DFT results

Within hybrid DFT (HSE06), AlCrO₆Sb (space group P4₂nm, No. 102) is found to have a largest sphere-integrated Cr moment magnitude of 1.73 μB.

Within DFT (r2SCAN), Bi2O3 (space group R-3) is found to have an E_f of -1.24 eV atom⁻¹. In experiments on Bi2O3 (P21/c), the formation enthalpy is -573.9 kJ/mol.

I4/mmm Ca₄P₂O(101) on top of P6₃/mmc InSe(0001) was studied in r²SCAN+rVV10, where its work of separation (WoS) equals 0.530 J/m2, its closest atomic contact across the interface equals 2.30 angstrom and its potential step due to the interface dipole equals -1.48 eV.

Within r²SCAN+U, BaMo₂O₁₂P₃ (space group R-3c, No. 167) is found to have an ε″ (interband, 3 eV) of 0.38 and an ε″ (interband, 5 eV) of 0.19.

Within r²SCAN with HSE06 band edges, interstitial V in tetragonal LaVO4 (space group I41/amd) is found to have a transition level ε(5+/4+) measured down from the CBM of 4.17 eV, a transition level ε(4+/2+) measured from the VBM of 1.76 eV and a transition level ε(4+/2+) measured down from the CBM of 2.82 eV.

Within r²SCAN+rVV10, Cu3WSe5 (space group P3) is found to have a density of 7.03 g/cm³, an energy above the lowest-energy combination of other phases of 15 meV per atom, a cohesion energy of 4.13 eV atom⁻¹ and a DOS at the Fermi level of 0.41 per eV per atom.

Within DFT (r2SCAN), Y2Pd6Si (space group Fm-3m) is found to have a CIELAB lightness L* of 76, a color coordinate a* of -1, a b* (CIELAB color) of -1 and a CIELAB chroma of 2.

ordered Hf₀.₇₅Ti₀.₂₅Pt (space group Pm, No. 6) was studied in DFT (r2SCAN), where its occupation n_5d per Hf atom equals 3.0, its hafnium 5d band centre (filled states only, Fermi level at zero) equals -3.02 eV, its occupation n_3d per Ti atom equals 2.8, its titanium 3d band centre (filled states only, Fermi level at zero) equals -2.14 eV, its occupation n_5d per Pt atom equals 8.8 and its platinum 5d band centre (filled states only, Fermi level at zero) equals -4.20 eV.

Within DFT (r2SCAN), Ag5SnSb (space group P4/mmm) is found to have a density of states within about 0.2 eV of the Fermi energy of 0.285 states/eV per atom.

Within hybrid DFT (HSE06), the complex formed by Al at the Zr position and Sr at the Zr position in monoclinic zirconium(IV) oxide (remark: the host may rearrange around Al_Zr–Sr_Zr(0); the host may rearrange around Al_Zr(+1); the host may rearrange around Sr_Zr(+2)) is found to have a binding energy (> 0 is attractive) for Fermi level at the host's own trapped hole's level of 0.64 eV.

Within r²SCAN+U shifted to the HSE06 gap, SrGaMoO5 (space group C2/c) is found to have a refractive index for 589 nm light polarised parallel to the c-axis of 1.02, a nb(589 nm) of 2.16 and an index of refraction for 589 nm light polarized perpendicular to the bc-plane of 2.25.

Within r²SCAN+DMFT at 600 K with a fixed double counting, paramagnetic, Sc4Fe3CuSn4 (space group Pm) (double counting: fixed, bands: r2scan, kelvin: 600) is found to have a DMFT bandgap Eg in the PM phase of 0.0 eV, a maximum persistent local magnetic moment along one axis in the paramagnetic state (DMFT) of 1.93 μB and a maximum instantaneous local moment along a single axis (DMFT) of 2.37 μB.

Within hybrid DFT (HSE06), caesium tetrachlorocobaltate (space group Pnma, No. 62) is found to have a largest sphere-integrated Co moment magnitude of 2.58 μB. In experiments on it, the ordered moment is 1.7 μB (orthorhombic Pnma, single crystal, for Co, 0.08 K, single-crystal neutron diffraction).

AgTaS3 (space group Cmcm) was studied in r²SCAN + spin-orbit coupling (remark: The undoped crystal's own electrons and holes change the coefficient by 10 μV/K or more up to 10¹⁹ per cm³ at 300 K, up to 10²⁰ at 600 K and up to 10²⁰ at 900 K, and the second set's often at heavier doping and lower temperature too. Those values hang on the gap, and on giving electrons and holes the same relaxation time. r2SCAN usually makes a gap too narrow. HSE06 gives these bands a gap of 0.41 eV), where its Seebeck coefficient along c at zero doping and T = 300 K equals 86 uV/K, its Seebeck coefficient along c at zero doping and T = 600 K equals 80 uV/K and its Seebeck coefficient along c at zero doping and T = 900 K equals 80 uV/K.

Within DFT (r2SCAN), C₂Li₂MgO₆ (space group R-3, No. 148) is found to have a cell volume per atom of 9.0 Å3/atom.

Within r²SCAN with HSE06 band edges, Li at an interstitial site in magnesium carbodiimide (space group P6₃/mmc, No. 194) (at the allowed chemical potentials that minimize its formation energy) (remark: further charges may be stable) is found to have a formation energy in the +1 charge state with the Fermi level at the valence band maximum of -1.27 eV and a formation energy in the 0 charge state with the Fermi level at the valence band maximum of 2.35 eV.

the Fe-Ga compound FeGa (space group R-3m, No. 166) (at 600 kelvin) was studied in DFT (r2SCAN), where its cubic anharmonicity of the forces at classical thermal amplitudes as a percentage of the harmonic term equals 25, its four-phonon share of heat-carrying phonon scattering in per cent equals 12 and its coherence contribution to lattice thermal conductivity in percent equals 34.

The complex formed by Si at the La position and Zr at the La position in A-lanthanum sesquioxide was studied in hybrid DFT (HSE06), where its metastable transition level ε(2+/+) measured from the VBM equals 4.78 eV and its metastable transition level ε(2+/+) measured down from the CBM equals 0.52 eV.

BaCaCr2O8 (space group P-3m1) was studied in DFT (r2SCAN) (remark: has imaginary modes), where its largest imaginary phonon frequency equals -33 cm-1, its phonon cutoff frequency equals 1018 cm-1 and its maximum longitudinal phonon frequency at the Gamma point equals 1006 cm-1.

Within DFT (r2SCAN), Ag₂BrCl₃Cu (space group R-3m, No. 166) is found to have a net magnetization of 0.14 μ_B/atom.

Within DFT (r2SCAN), the Ag-Al compound Ag₅Al₂ (space group C2/c, No. 15) is found to have a bulk modulus of 108 GPa.

the Ti-Nb-Zn compound Ti₃NbZn₂ (space group Cmmm, No. 65) was studied in DFT (r2SCAN), where its cell volume per atom equals 16.0 Å3/atom.

Within r²SCAN+U, the calcium uranium titanium oxide CaU₃Ti₈O₂₄ (space group P-1, No. 2) is found to have an E_hull of 0.0 meV per atom and a density of 5.66 g/cm³.

luzonite Ga₀.₇₅Al₀.₂₅As (at 300 kelvin) was studied in DFT (r2SCAN), where its median mean free path Λ of thermal energy carriers equals 270 nm, its median group velocity of heat-carrying phonons equals 2.5 km/s and its median τph (heat carriers) equals 84 ps.

Within DFT (r2SCAN), AsGaO₆Zn₂ (space group C2/c, No. 15) is found to have an electron DOS mass mde of 0.27 m₀, a 300 K effective density of conduction-band states NC of 3.5e+18 cm^-3, an energy distance from the lowest conduction band to the next of 2.61 eV, a mh of 3.6 m₀, a valence-band density-of-states effective mass of 13 m₀ and an effective valence band density of states (300 K) of 1.2e+21 cm^-3.

Within HSE06 + spin-orbit coupling, holes in C5H5N2NaO4 (space group P-1) is found to have a Seebeck coefficient S at T = 900 K and doping concentration 1e+18 cm⁻³ of 744 uV/K, a Seebeck coefficient S at T = 900 K and doping concentration 1e+19 cm⁻³ of 545 uV/K, a Seebeck coefficient S at T = 900 K and doping concentration 1e+20 cm⁻³ of 347 uV/K and a Seebeck coefficient S at T = 900 K and doping concentration 1e+21 cm⁻³ of 154 uV/K.

Within r²SCAN+rVV10 with HSE06 band edges, Ti at an interstitial site in 2H-tungsten(IV) selenide (space group P6₃/mmc, No. 194) (at the allowed chemical potentials that minimize its formation energy) (remark: further charges may be stable) is found to have a defect formation energy E^f for a mid-gap Fermi level of 3.99 eV.

Within DFT (r2SCAN), the rubidium tungsten hydride Rb₃WH₇ (space group Fmm2, No. 42) is found to have an average electron effective mass of 2.00 m₀.

Within MEAM (force field), B19 PtTi (under uniaxial strain of +1.5% in the [001] direction) is found to have a minimum optical phonon frequency ω_min at the Γ point (imaginary modes negative) of 99.16 cm-1.

the barium tin telluride Ba₂SnTe₃ (space group C2/c, No. 15) (under an applied pressure of 3 GPa) was studied in DFT (r2SCAN), where its direction-averaged hole mass mh (harmonic mean) equals 0.820 m₀.

Within DFT (r2SCAN), TiIrO4 (space group I41md) is found to have a density of states within about 0.4 eV of the Fermi energy of 0.411 states/eV per atom.

Within DFT (r2SCAN), TmAu2Cd (space group Fm-3m) is found to have a cell volume per atom of 20.1 Å3/atom.